DFT results

Formula; Space group; Method; Result; experiment
orthorhombic ordered Mg₀.₅Zn₀.₅O; Pna2₁; HSE06; "computed least direct gap 3.87 eV; density 4.26 g/cm³; energy above competing phases 40 meV/atom"; Mg0.5Zn0.5O (alloy, P63mc): band gap = 4.5 eV (film)
rhombohedral MgMnSc₂O₆ (magnesium manganese scandium oxide); R3̄; r2SCAN+U; "bulk over shear modulus 1.61; longitudinal sound speed 7.95 km/s; transverse sound speed 4.64 km/s; mean sound speed 5.14 km/s; Debye temperature 698 K; minimum lattice thermal conductivity 2.0 W/(m K)"; -
tetragonal intermetallic Mn₄Co₅Ga; P4/mmm; r²SCAN; "nearest neighbours (Co–Ga) 2.47 Å; nearest neighbours (Mn–Co) 2.47 Å"; -
orthorhombic Ba₃Al₂SnGe (barium aluminum tin germanide); Imm2; r²SCAN; states at Fermi level with spin-orbit coupling 0.36 per eV per atom; -